C10H7ClN4 (P-1) | r2SCAN with spin–orbit coupling | r2SCAN+SOC band gap: 2.86 eV
C12H26Cl2N2O4Pd (P-1) | r2SCAN+rVV10 | energy above the hull (EAH): 202 meV per atom | cohesive energy: 4.18 eV per atom | density ρ: 1.90 g/cc
Cs3MnZr7Cl20 (R-3c) | r2SCAN+rVV10 | cesium electric field gradient (Vzz): -2.24 ×10²¹ V/m² | EFG asymmetry (Cs): 0.73 | magnitude of the Cs quadrupole coupling constant: 0.186 MHz | frequency of the uppermost Cs NQR line: 0.038 MHz | manganese electric field gradient (Vzz): 0.20 ×10²¹ V/m² | EFG asymmetry (Mn): 0.00
MgAl2TiO6 (R3), O vacancy, site 9b at 0.06 0.7 0.28 | r2SCAN with HSE06 band edges (remark: further charges may be stable) | number of singly occupied orbitals in the +2 charge state: 0.00 | number of singly occupied orbitals in the +1 charge state: 1 | number of singly occupied orbitals in the 0 charge state: 0.00
SnS2(0001) on Ge4As2Te7(0001) | r2SCAN+rVV10 with HSE06 band edges | valence band discontinuity ΔEv (positive if higher in SnS2): -2.22 eV
TiF3 (Pm-3m) | MS1 | atomic volume: 15 Å3/atom [experiment: TiF3 (R-3c): volume = 14.53 Å³/atom (diffraction)]
ordered Hf0.5Ti0.5CoB3 (Amm2), 1 + 1 superlattice | PET-OMat-S (machine-learned potential) | bulk modulus: 257 GPa
Li2MnBr4 (Cmmm) | HSE06 | maximum magnitude of the atomic-sphere moment μ(Mn): 4.57 Bohr magnetons